Simulation summary

r2SCAN with independent particles and G0W0's gap, at 589 nm run on wolframite-type InVO4 finished: birefringence at 589 nm, if that lies below the direct gap = 0.238, refractive index at 589 nm, if that lies below the direct gap = 2.53
BEEF-vdW run on cubic Co1 Ga1 Rh1 Zn1 (space group #216), Hg-for-Ga substitution (Hg_Ga), on 1 of 8 sublattice sites (remark: doubtful) finished: substitution energy = 2.5 eV
r2SCAN+rVV10 shifted to the HSE06 gap run on tetragonal Cs1 F1 H1 (space group #139) finished: onset of direct absorption at 1 per μm = 7.81 eV, calculated onset above band gap = 0.45 eV, onset of direct absorption at 10 per μm = 7.97 eV, direct absorption at 589 nm = 0.00 per μm, efficiency of an ideal solar cell 0.5 μm thick by direct absorption = 0.0 %
r2SCAN+rVV10 run on Cs2CeSnSe4 (space group P2/m) finished: nearest neighbours (Ce–Se) = 2.84 Å, nearest neighbours (Sn–Se) = 2.99 Å, nearest neighbours (Cs–Se) = 3.54 Å
r2SCAN run on tetragonal Al1 Bi1 Cr1 O6 (space group #102) finished: hole mass (in the ab plane) = 6.7 m_e
BEEF-vdW run on hexagonal C2 S1 Si1 Ti4 (space group #187) finished: volume = 13 Å³/atom
r2SCAN run on rhombohedral Au4 Ir3 La8 Pd1 (space group #166) finished: elastic constant (C11) = 98.7 GPa, elastic constant (C12) = 46.2 GPa, elastic constant (C13) = 52.1 GPa, elastic constant (C33) = 84.7 GPa, elastic constant (C44) = 32.4 GPa, elastic constant (C14) = -11.0 GPa
r2SCAN with HSE06 band edges run on Ag2Zr(SeO3)2F2 (space group Cmce), Tm on Ag's site, site 8d at 0.22 0 0, in equilibrium with the phases into which the crystal would decompose (remark: further charges may be stable) finished: formation energy with Fermi level at valence band top (charge +2) = -0.64 eV, formation energy with Fermi level at valence band top (charge +1) = 1.90 eV, formation energy with Fermi level at valence band top (charge 0) = 3.91 eV
r2SCAN + spin-orbit coupling run on orthorhombic Ge4 Ni4 Zr3 (space group #71) (remark: The undoped crystal's own electrons and holes change the coefficient by 10 μV/K or more up to 10²⁰ per cm³ at 300 K, up to 10²¹ at 600 K and up to 10²¹ at 900 K, and the second set's often at heavier doping and lower temperature too. Those values hang on the overlap, and on giving electrons and holes the same relaxation time. HSE06 gives these bands no gap) finished: undoped carriers of each sign (300 K) = 6e+20 per cm³, undoped carriers of each sign (600 K) = 8.5e+20 per cm³, undoped carriers of each sign (900 K) = 1.2e+21 per cm³
r2SCAN run on tetragonal Ir2 Ta5 V1 (space group #115) finished: bulk modulus = 257 GPa
SevenNet-0 (machine-learned potential) run on triclinic ordered WMo2Al0.5Ga0.5 (space group #1) finished: bulk modulus = 254 GPa
HSE06 run on monoclinic Al2 S1 Se1 Te1 (space group #9) finished: volume = 27 Å³/atom
r2SCAN with HSE06 band edges run on AgSnO(AsO4) (space group C2/c), Si on As's site (remark: further charges may be stable) finished: unpaired electrons (charge 0) = 1, unpaired electrons (charge -1) = 0.00
r2SCAN run on Ruddlesden–Popper Ba3Sn2O7 finished: density = 6.81 g/cm³, energy above competing phases = -1 meV/atom, cohesive energy = 5.23 eV/atom
r2SCAN run on rhombohedral Ba4 Hf1 O6 (space group #167), at 600 kelvin finished: lattice thermal conductivity = 1.4 W/(m K), isotopically pure lattice thermal conductivity = 1.4 W/(m K), lattice thermal conductivity in 100 nm grains = 1.2 W/(m K), lattice thermal diffusivity = 0.62 mm²/s, isochoric heat capacity = 2.19 MJ/(m³ K), heat capacity weighted anharmonic linewidth percent of frequency = 7.0
PBEsol run on T′-La2CuO4 (space group I4/mmm), -1.5% biaxial strain in the (100) plane (remark: without LO-TO splitting) finished: highest zone-center phonon frequency = 492 cm-1; vs measured: unstrained La2CuO4 (Cmce): highest zone-centre phonon = 684 cm⁻¹ (10 K, infrared reflectance with Kramers-Kronig analysis)
PBE0 run on In5PAsSb3 (space group Imm2) finished: calculated smallest direct gap = 0.747 eV
r2SCAN with HSE06 band edges run on InGa3O6 (space group Cm), Cl on O's site, site 2a at 0.31 0 0.41 (remark: further charges may be stable; The perfect crystal gains by a distortion that a defect or a carrier set off in another calculation, so it is probably unstable at 0 K, and these numbers are for the undistorted form) finished: transition level above valence band (+1/0) = 3.33 eV, transition level below conduction band (+1/0) = 0.02 eV
r2SCAN+rVV10 run on Sn2Sb2Se5 (space group P-3m1) finished: rms displacement along one axis at 298 K (Sn) = 0.124 Å, rms displacement along one axis at 298 K (Sb) = 0.139 Å, rms displacement along one axis at 298 K (Se) = 0.113 Å
r2SCAN run on tetragonal Ir2 Nb1 Ru1 (space group #123) finished: bulk modulus = 323 GPa
r2SCAN run on trigonal C1 Mo1 V1 (space group #156) finished: absorption of a small sphere in water (400 to 700 nm) = 10 μm²/μm³, absorption of a small sphere in water (700 to 1350 nm) = 4.1 μm²/μm³
r2SCAN + spin-orbit coupling run on rhombohedral Ca1 F6 Sn1 (space group #148), mobile electrons finished: Seebeck coefficient at 600 K (doping 1e+18 per cm³) = -546 μV/K, Seebeck coefficient at 600 K (doping 1e+19 per cm³) = -349 μV/K, Seebeck coefficient at 600 K (doping 1e+20 per cm³) = -165 μV/K, Seebeck coefficient at 600 K (doping 1e+21 per cm³) = -46 μV/K
r2SCAN + spin-orbit coupling run on tetragonal Co2 Ga1 Zn1 (space group #139) finished: magnetic anisotropy constant = 2.75 MJ/m³, magnetic anisotropy energy = 0.40 meV per magnetic atom
r2SCAN run on NbIr (space group P4/mmm), -0.8% biaxial strain in the (100) plane finished: volume = 16 Å³/atom; vs measured: unstrained NbIr (P4/mmm): volume = 15.66 Å³/atom (diffraction)